{"formula": "Mg3BN3", "sg": "P63/mmc", "xc": "hybrid DFT (HSE06)", "lattice constant a [angstrom]": 3.533, "unit-cell edge length c [angstrom]": 16.02, "ρ_calc [g/cc]": 2.412, "mean distance to the closest neighbouring atom [angstrom]": 1.737, "shortest bond length from N to its first coordination sphere [angstrom]": 1.336, "longest N bond length in the first coordination shell [angstrom]": 2.040, "lab value": "a = 3.545, c = 16.035 Å (diffraction), density = 2.39 g/cm³ (hexagonal, Mg3BN3(I), low-pressure phase)"}
{"formula": "Cl6 In1 K1 Sn1", "sg": "P312, No. 149", "xc": "r²SCAN+rVV10", "conduction-band density-of-states effective mass [m0]": 0.99, "Nc at room temperature [per cm³]": 2.5e+19, "energy distance from the lowest conduction band to the next [eV]": 0.89, "hole effective mass [m0]": 5.6, "valence band DOS mass [m0]": 7.5, "Nv at room temperature [per cm³]": 5.2e+20}
{"formula": "(510) Ti1 W4 surface", "sg": "C2/m, No. 12", "xc": "DFT (r2SCAN)", "surface energy γ [J m⁻²]": 3.19}
{"formula": "C1 Sc5 Se5", "sg": "C2/m, No. 12", "xc": "DFT (r2SCAN)", "spectral reflectance R(λ) at 450 nm [%]": 34, "spectral reflectance R(λ) at 550 nm [%]": 32, "spectral reflectance R(λ) at 633 nm [%]": 30, "spectral reflectance R(λ) at 650 nm [%]": 29}